Computed values

When Mg2MnNbO6 (P1) is calculated with r2SCAN+U, the conduction-band effective mass is 9.80 m0.
We ran r2SCAN on CoNi2Cu2 (C2) and found that its DOS within ~0.4 eV of EF is 0.790 states/eV per atom, its spin polarisation near the Fermi level is -58.50 % and its maximum spin magnetic moment on a single atom is 1.955 μB.
We ran r2SCAN+rVV10 with HSE06 band edges on a substitutional nitrogen impurity at the phosphorus site in In3AsP2 (Cc) (site 4a at 0.38 0.42 0.13, in the growth that favours it most) and found that its formation energy for EF in the middle of the band gap is 1.47 eV.
We ran r2SCAN on hydrogen in an interstitial position in YCo2Al (Pmma) and found that its binding energy of a single interstitial H atom is 0.26 eV, its excess volume of the cell with one added H atom over the pristine cell is 1.6 Å3, its change in the cell's net magnetic moment due to a single hydrogen interstitial is -1.47 μB and its net magnetic moment reduction caused by one added H atom is 1.47 μB.
When Li2CN2 (R-3m) is calculated with mBJ, the theoretical minimum vertical band gap is 6.413 eV.
We ran PBEsol on Sc2Ti2O7 (Fd-3m) and found that its atomic volume is 11 Å3/atom.
When Cs2Ag2HfS4 (C222) is calculated with r2SCAN+rVV10, the ΔHf is -1.2 eV/atom.
When CsCeP2S6 (P21/c) is calculated with r2SCAN+rVV10, the S 3p electron count per atom (filled states) is 4.6 and the sulfur 3p band centre (filled states only, valence band top at zero) is -3.04 eV.
When MgHgSeS (R3m) is calculated with r2SCAN+rVV10, the phonon free energy at 50 K is 29 meV per atom, the phonon free energy at 100 K is 23 meV per atom, the phonon free energy at 200 K is -2 meV per atom, the phonon free energy at 298 K is -38 meV per atom, the phonon free energy at 600 K is -188 meV per atom and the phonon free energy at 1000 K is -448 meV per atom.
We ran HSE06 on Ag2CdSiS4 (Pmn21) (+2.4% biaxial strain in the (010) plane, other dimensions held) and found that its theoretical Eg is 2.1 eV. Measurements on unstrained Ag2CdSiS4 (Pmn21) find a band gap of 2.56 eV (powder, diffuse reflectance).
When electrons in Mg3ZnO4 (R-3m) is calculated with r2SCAN with spin–orbit coupling, the maximum PF/τ at 300 K is 2.5 ×10¹⁰ W/(m K² s), the maximum PF/τ at 600 K is 6.8 ×10¹⁰ W/(m K² s) and the maximum PF/τ at 900 K is 12 ×10¹⁰ W/(m K² s).
We ran r2SCAN+rVV10 on C9H16O5S (P21) and found that its ΔE_hull is 184 meV per atom, its cohesive energy (E_coh) is 4.40 eV/atom and its mass per unit volume is 1.53 g/cm^3.
When Cd2Sn2Sb3P (C2) is calculated with r2SCAN with spin–orbit coupling (remark: The undoped crystal's own electrons and holes change the coefficient by 10 μV/K or more up to 10¹⁸ per cm³ at 300 K, up to 10¹⁹ at 600 K and up to 10²⁰ at 900 K, and the second set's often at heavier doping and lower temperature too. Those values, of which some even have their sign reversed, hang on the gap, and on giving electrons and holes the same relaxation time. r2SCAN usually makes a gap too narrow. HSE06 gives these bands a gap of 0.26 eV), the electrical conductivity divided by relaxation time (undoped, third-best conducting axis, 300 K) is 0.19 ×10¹⁸ per Ω m s, the electrical conductivity divided by relaxation time (undoped, third-best conducting axis, 600 K) is 0.67 ×10¹⁸ per Ω m s and the electrical conductivity divided by relaxation time (undoped, third-best conducting axis, 900 K) is 1.4 ×10¹⁸ per Ω m s.
We ran r2SCAN+U+rVV10 on Tl2MoBr6 (I4/m) and found that its theoretical smallest valence-to-conduction band separation at the same k-point is 0.88 eV and its theoretical E_gap with SO coupling is 0.44 eV.
When Cs2Gd6N2Te7 (C2/m) is calculated with r2SCAN+rVV10, the mean Bader charge on cesium atoms is 0.79 e, the mean Bader charge on gadolinium atoms is 1.78 e, the mean Bader charge on nitrogen atoms is -1.71 e and the mean Bader charge on tellurium atoms is -1.26 e.
We ran r2SCAN on a (0001)-oriented slab of Ni2AgIn2 (about 10 Å thick (on the ordered crystal's own axes), with Pd for the outermost In) and found that its work function Φ is 4.1 eV.